Simulation summary

Compound	Symmetry	Case	Functional	Remark	Result	lab value
RbLaO2	R-3m	-	RPA on RPBE's orbitals, for r²SCAN's lowest face	-	surface energy by the RPA 0.56 J/m²	-
Ir1 Mg2 Zn3	R-3m	-	r2SCAN	-	field gradient Vzz (Mg) 1.30 ×10²¹ V/m²; field gradient's asymmetry (Mg) 0.00; quadrupole coupling size (Mg) 6.27 MHz; highest NQR line (Mg) 1.88 MHz; field gradient Vzz (Zn) -10.8 ×10²¹ V/m²; field gradient's asymmetry (Zn) 0.12	-
O9 Rh2 Sr4 Zr1	P321	-	HSE06	-	theoretical least direct gap 3.90 eV; theoretical band gap with spin-orbit coupling 3.81 eV	-
S6 Sn5	C2/m	(33-1)-oriented surface	r²SCAN+rVV10	-	surface energy 0.34 J/m²	-
MgBr2	I-42d	on the lattice of MgCl2	PBEsol	-	theoretical band gap 4.05 eV	unstrained MgBr2 (P-3m1): band gap = 8.2 eV
B3 N1 O10 Pb3	Pnma	at the HSE06 geometry	HSE06 with spin-orbit coupling	-	theoretical least direct gap 4.32 eV	-
Ba1 Mn1 S3 Sr1	Cmcm	-	r²SCAN+rVV10 shifted to the HSE06 gap	-	refractive index at 589 nm (along a) 2.31; refractive index at 589 nm (along b) 2.24; refractive index at 589 nm (along c) 2.27	-
Mo1 O6 Sr2 Ti1	C2/m	-	r²SCAN+U	-	formation energy -3.04 eV per atom	-
Ca1 Fe2 Ga1	Pmma	-	r2SCAN	-	volume 17.9 Å³ per atom	-
Fe1 Ga2 Mn1 Ni4	P4/mmm	-	PBEsol+DMFT	-	largest lasting moment of a d shell in the paramagnet 3.507 μB; largest instantaneous moment of a d shell 3.665 μB	-
Ti2SnC MAX phase	P63/mmc	-	rVV10	-	isotropic shear modulus 89.8 GPa; isotropic Young's modulus 220 GPa; isotropic Poisson's ratio 0.224; elastic constant C11 252 GPa; elastic constant C12 79.6 GPa; elastic constant C13 69.0 GPa	shear modulus = 83.9 GPa, Young's modulus = 207.4 GPa, Poisson's ratio = 0.24
Mo	-	-	r2SCAN	-	shear modulus 127 GPa; Young's modulus 330 GPa; Poisson ratio 0.30; density 10.2 g/cm³; hydrostatic bulk modulus 274 GPa; universal anisotropy index 0.25	shear modulus = 117 GPa (297 K), Young's modulus = 331 GPa (wire filament), Poisson's ratio = 0.293 (fiber), density = 10.19 g/cm³ (bcc), bulk modulus = 273 GPa (bcc)
Ca1 F6 Lu1 Na1	Imm2	-	r²SCAN+U ΔSCF, scaled to measurement	-	estimated energy of Ce³⁺'s lowest 4f-5d absorption 4.05 eV	-
As4 Hf2 Ni2 Pd2 Zr1	Pm	-	r2SCAN	-	states at the Fermi level per eV per atom of its element (Hf 5d) 0.15; states at the Fermi level per eV per atom of its element (Zr 4d) 0.18; states at the Fermi level per eV per atom of its element (Ni 3d) 0.15; states at the Fermi level per eV per atom of its element (Pd 4d) 0.054; states at the Fermi level per eV per atom of its element (As 4s) 0.004; states at the Fermi level per eV per atom of its element (As 4p) 0.059	-
S3 Sn2 Te1	C2/m	F-for-Te substitution, in the growth environment that most promotes this defect	r²SCAN+rVV10 with HSE06 band edges	further charges may be stable	formation energy with Fermi level at valence band top (charge +1) -0.52 eV; formation energy with Fermi level at valence band top (charge 0) 0.51 eV	-
monoclinic ZrO2	-	[010], [100] shear strain component = +4.5%	PBEsol	doubtful	mean electron effective mass 1.47 electron masses	-
C7H9BO3	P21/c	-	r²SCAN+rVV10	-	electron mass (along b) 1.3 m_e; electron mass (at 17° from [101]) 11 m_e; electron mass (along [10−1]) 18 m_e	-
Nb4 O15 Sr5	P-3c1	(01-11)-oriented surface, terminated by SrO2 (out of SrO3), with SrO, O (out of SrO3) and O beneath, from the bulk band edges	HSE06	-	surface electron affinity 1.67 eV	-
BaAu2In5	C2/m	-	r2SCAN	-	volume 25.7 Å³ per atom	-
Ba2 Bi1 Sn2	Cmmm	-	r²SCAN+rVV10	metallic, and in good metals electrons carry most of the heat	bulk over shear modulus 2.02; longitudinal sound speed 2.98 km/s; transverse sound speed 1.63 km/s; mean sound speed 1.81 km/s; Debye temperature 163 K; minimum lattice thermal conductivity 0.32 W/(m K)	-
Ca2 F5 O2	Cmmm	-	r2SCAN	-	site moments (O) 0.32 μB	-
Au4 Mg3 Zn1	P4/mmm	-	r2SCAN	-	states at Fermi level with spin-orbit coupling 0.25 per eV per atom	-
FeCo2Al3	P4/mmm	(100) surface, ending in half a plane of Al over FeCo2	r2SCAN	-	work function 3.98 eV	-
Bi5 Fe1 O15 Ti3	Cm	-	r²SCAN+U	-	energy above hull 24 meV/atom; density 7.80 g/cm³; formation energy with spin-orbit coupling -2.039 eV/atom	-